formula	symmetry	case	measured	theory	remark	result
NaHSO4·H2O	Cc	-	-	r2SCAN	-	dE_g/dP 140 meV/GPa; calculated V(dE_g/dV) -3.88 eV; calculated derivative of the smallest direct gap with respect to ln V -3.88 eV; incompressibility K 27.7 GPa
Pb2TmSbO6	C2/m	-	-	r2SCAN	4f levels left out	energy above the convex hull 24 meV atom⁻¹; density 9.48 g/cm³; formation enthalpy with spin-orbit coupling -2.040 eV/atom
Pt2PdIn	P4/mmm	-	-	PBEsol + spin-orbit coupling	-	ρ (I ∥ a) at 300 K 23 uOhm cm; ρc(300 K) 26 uOhm cm
C8H6Cl2CuN2	C2/m	-	-	r2SCAN+rVV10	-	per-atom electron population of the occupied H(1s) states 0.7; H 1s-band center vs. VBM (occupied states) -5.92 eV; per-atom electron population of the occupied Cl(3p) states 5.6; Cl 3p-band center vs. VBM (occupied states) -1.65 eV
Mg5Ag6Ge	Immm	-	-	r2SCAN	-	K0 73 GPa
Ba2ZrGeO6	Fm-3m	electrons in the conduction band	-	r2SCAN + spin-orbit coupling	-	900 K Seebeck coefficient when doped to 1e+18 carriers per cubic centimeter -736 μV K⁻¹; 900 K Seebeck coefficient when doped to 1e+19 carriers per cubic centimeter -538 μV K⁻¹; 900 K Seebeck coefficient when doped to 1e+20 carriers per cubic centimeter -344 μV K⁻¹; 900 K Seebeck coefficient when doped to 1e+21 carriers per cubic centimeter -176 μV K⁻¹
La5Al	C2/m	-	-	r2SCAN	-	modulus of rigidity 16.7 GPa; modulus of elasticity in tension 41.0 GPa; Poisson's ratio ν 0.23; density 5.70 g/cm³; incompressibility K 25.0 GPa; elastic anisotropy (universal index) 1.2
Fe13Ge3	Pm-3m	300 K	-	r2SCAN	-	heat-carrier mean free path (median) 10 nm; median phonon group velocity (heat-carrying modes) 3.1 km s⁻¹; median relaxation time τ of the heat carriers 3.2 ps
Pd2SnSe3	P-3m1	-	-	r2SCAN	-	N(EF) including spin-orbit coupling 0.73 per eV per atom
BePbCd2S4	I-42m	-	-	PBEsol	-	low-frequency dielectric constant 13
Er3NiGaS7	P63	-	-	r2SCAN	4f levels left out	energy above the convex hull 14 meV atom⁻¹; density 5.95 g/cm³; total magnetization excluding 4f moments 0.00 μB per formula unit
Nb2VRh	Ama2	-	-	r2SCAN	-	(ρλ)_max (worst transport axis) 15.4 ×10⁻¹⁶ Ω m²
Si3Ge(112) (P-4m2) [diamond structure (110)] on a BP(110) (F-43m) substrate	-	-	-	r2SCAN+rVV10	-	work per unit area to separate the interface into two free surfaces 2.56 J/m2; d_min (film–substrate) 1.99 Å; interfacial dipole energy -0.59 eV
Ge6SSeTe4	Cm	-	-	LDA	doubtful: it includes the strain energy of another functional's geometry	formation energy per atom 0.0 eV/atom
CsH4I3	C2/m	-	-	r2SCAN+rVV10	-	energy above the convex hull 31 meV atom⁻¹; cohesive energy per atom 2.26 eV/atom; density 3.50 g/cm³; formation enthalpy with spin-orbit coupling -0.443 eV/atom
SrBi4Fe5O15	P1	-	-	r2SCAN+U	-	per-atom electron population of the occupied O(2p) states 5.1; O 2p-band center vs. VBM (occupied states) -2.53 eV
IrNi5Zn4	P4/mmm	(110) facet, 3.7 Å thick film	-	HSE06	-	calculated band gap 0.0 eV
SrYAg2	P4/mmm	-	-	r2SCAN	-	modulus of rigidity 18.8 GPa; modulus of elasticity in tension 49.5 GPa; Poisson's ratio ν 0.32; density 6.12 g/cm³; incompressibility K 45.3 GPa; elastic anisotropy (universal index) 0.25
HfV2O7 (hafnium pyrovanadate)	Pa-3	-	-	r2SCAN	-	low-frequency dielectric constant 14
BaAl2Ti2O8	P-3	300 K	-	r2SCAN	-	frequency at 50% cumulative lattice thermal conductivity 65 cm^-1; frequency at 90% cumulative lattice thermal conductivity 280 cm^-1
Cu2ZnSnS4 (copper zinc tin sulfide)	I-4	-	-	HSEsol	-	calculated Eg^dir 1.233 eV
K2Cr2O7 (potassium dichromate(VI))	C2/c	-	a = 13.06, b = 7.37, c = 7.43 Å (X-ray diffraction, on the paper's own axes)	HSE06	-	unit-cell edge length a 13.26 Å; length of lattice vector b 7.508 Å; length of lattice vector c 7.509 Å
Ca2PdPtZn	Imm2	-	-	r2SCAN	-	hyperbolic bandwidth 0.00 eV; mean imaginary part of the interband dielectric function from 800 to 2500 nm 20
TlBa2Cu2AmO7	Pmm2	-	-	r2SCAN+U	-	electric field gradient Vzz at Tl -41.3 ×10²¹ V/m²; η of the EFG at Tl 0.74; electric field gradient Vzz at Ba -5.19 ×10²¹ V/m²; η of the EFG at Ba 0.19; absolute value of the nuclear quadrupole coupling constant of barium 29.6 MHz; highest-frequency Ba NQR line 14.9 MHz
YBiS3	P21/m	at 600 K	-	r2SCAN+rVV10	-	100 × F_cubic/F_harmonic at classical thermal displacements 26; 100 × τ_4ph⁻¹/τ_total⁻¹ for heat-carrying modes 9; percentage contribution of tunneling to thermal conductivity 10
SbO2 (antimony(III,V) oxide)	Pnna	-	SbO2 (β): bulk modulus 105 GPa	r2SCAN	-	dE_g/dP 46.8 meV/GPa; calculated V(dE_g/dV) -5.68 eV; calculated derivative of the smallest direct gap with respect to ln V -5.76 eV; incompressibility K 121 GPa
La2Y2In	R-3m	-	-	r2SCAN	-	DOS at EF 0.90 per eV per atom
Sr2FeTaO6	P4/mmm	(001)-plane biaxial strain: +2%	-	PBEsol+DMFT	-	largest long-lived d-shell local moment in the paramagnetic state 4.638 Bohr magnetons; largest unscreened (instantaneous) d-shell local moment 4.673 Bohr magnetons
LaInGe	Cmcm	-	-	r2SCAN	-	average net Bader charge per La atom 1.47 e; average net Bader charge per In atom -0.26 e; average net Bader charge per Ge atom -1.21 e
TlCu(SeO4)(OH)	P2_1/m	-	-	r2SCAN+rVV10	-	vibrational contribution to the free energy at 50 K 90 meV atom⁻¹; vibrational contribution to the free energy at 100 K 86 meV atom⁻¹; vibrational contribution to the free energy at 200 K 72 meV atom⁻¹; vibrational contribution to the free energy at 298 K 50 meV atom⁻¹; vibrational contribution to the free energy at 600 K -51 meV atom⁻¹; vibrational contribution to the free energy at 1000 K -237 meV atom⁻¹
Zn3InGa3	P63/mmc	-	-	r2SCAN	-	interband contribution to ε2 at 3 eV 8.3; interband contribution to ε2 at 5 eV 1.6
Ga4Si9P10Te3	Pm-3	-	-	r2SCAN+rVV10	-	atomic volume 19 Å3/atom